Crystal & Space group & experiment & Theory & Remark & Bulk-to-shear modulus ratio & Longitudinal elastic wave velocity (v$_{l}$) [km/s] & Shear sound velocity [km/s] & v$_{m}$ [km/s] & Debye temperature θ$_{D}$ [K] & Minimum lattice thermal conductivity κ$_{min}$ [W/m·K] \\
\hline
Sr3Ag4Zn2 & C2/m & - & DFT (r2SCAN) & metallic, and in good metals electrons carry most of the heat & 2.58 & 3.28 & 1.66 & 1.86 & 186 & 0.42 \\
hexagonal Laves phase YOs$_{2}$ & - & Debye temperature = 291 K (hexagonal Laves C14, MgZn2-type, calorimetric, low-temperature heat capacity) & DFT (r2SCAN) & metallic, and in good metals electrons carry most of the heat & 4.47 & 4.48 & 1.86 & 2.10 & 240 & 0.67 \\
In$_{2}$CrF$_{5}$ & P-1, #2 & - & r²SCAN+U & - & 1.52 & 2.26 & 1.34 & 1.48 & 173 & 0.42 \\
EuZnSbF & P4/nmm, #129 & - & DFT (r2SCAN) & - & 2.35 & 3.44 & 1.79 & 2.00 & 215 & 0.51 \\
VWMn$_{4}$ & F-43m, #216 & - & DFT (r2SCAN) & metallic, and in good metals electrons carry most of the heat & 1.28 & 5.38 & 3.33 & 3.67 & 469 & 1.2 \\
Y$_{5}$Cu$_{2}$Te & I4/mcm, #140 & - & DFT (r2SCAN) & metallic, and in good metals electrons carry most of the heat & 2.19 & 4.13 & 2.20 & 2.46 & 249 & 0.55 \\
YbAu$_{2}$Si$_{2}$ & I4/mmm, #139 & - & DFT (r2SCAN) & metallic, and in good metals electrons carry most of the heat & 2.72 & 3.86 & 1.92 & 2.15 & 242 & 0.61 \\
Ti$_{2}$Cr$_{2}$C$_{3}$ & C2/m, #12 & - & DFT (r2SCAN) & metallic, and in good metals electrons carry most of the heat & 1.44 & 8.45 & 5.07 & 5.61 & 763 & 2.2 \\
Mg$_{2}$CoSi$_{2}$ & C2/m, #12 & - & DFT (r2SCAN) & metallic, and in good metals electrons carry most of the heat & 1.76 & 7.09 & 4.03 & 4.48 & 535 & 1.4 \\
NiPt$_{3}$Al & Cmcm, #63 & - & DFT (r2SCAN) & metallic, and in good metals electrons carry most of the heat & 2.70 & 4.63 & 2.31 & 2.59 & 320 & 0.89 \\
Sc$_{4}$Rh$_{7}$Si$_{6}$ & Im-3m, #229 & - & DFT (r2SCAN) & metallic, and in good metals electrons carry most of the heat & 1.72 & 6.65 & 3.81 & 4.23 & 510 & 1.3 \\
Ni9CuSn2 & P4/mmm & - & DFT (r2SCAN) & metallic, and in good metals electrons carry most of the heat & 2.47 & 5.53 & 2.84 & 3.18 & 414 & 1.2 \\